Calculated properties

| crystal | space group | case | theory | remark | K_0 [GPa] | experiment |
|---|---|---|---|---|---|---|
| TaPt3Zn2 | P4/mmm | - | r²SCAN | - | 211 | - |
| BaHfN2 | I-42d, tetragonal | - | r²SCAN | - | 90 | - |
| Bi2(SO4)(TeO3)2 | C2/c | - | r²SCAN | - | 40 | - |
| Br6PdS2 | P-1, triclinic | lattice fixed to that of PdSe2Br6 | SevenNet-0+D3(BJ) (machine-learned potential) | doubtful: it relaxed to a cell whose proportions differ from the given one's by over 8% | 7 | - |
| La7Mg | Fm-3m, cubic | - | r²SCAN | - | 26 | - |
| copper(II) oxide | I4/m, tetragonal | - | r²SCAN | - | 99 | - |
| Ag3In3Mg | R-3, rhombohedral | - | r²SCAN | - | 62 | - |
| AsIn4Sb3 | Pc, monoclinic | - | PET-OMat-S (machine-learned potential) | - | 38 | - |
| Mo2Pt5Rh5 | C2/m, monoclinic | - | r²SCAN | - | 280 | - |
| N4O3Zr8 | R-3m, rhombohedral | - | r²SCAN | - | 216 | - |
| aluminium thiophosphate | I-4, tetragonal | - | r²SCAN | - | 27 | - |
| BY | R-3m, rhombohedral | - | r²SCAN+rVV10 | - | 84 | - |
| Al2As4HgSi | I-42m, tetragonal | - | r²SCAN+rVV10 | - | 75 | - |
| SrZnSn(PO4)2 | P-1 | - | r²SCAN | - | 43 | - |
| rock-salt tin monotelluride | - | - | rev-vdW-DF2 | - | 41 | bulk modulus 37.8 GPa (isotropic average of measured elastic constants) |
| AlCa2Rh5Si2 | P4/mbm, tetragonal | - | r²SCAN | - | 147 | - |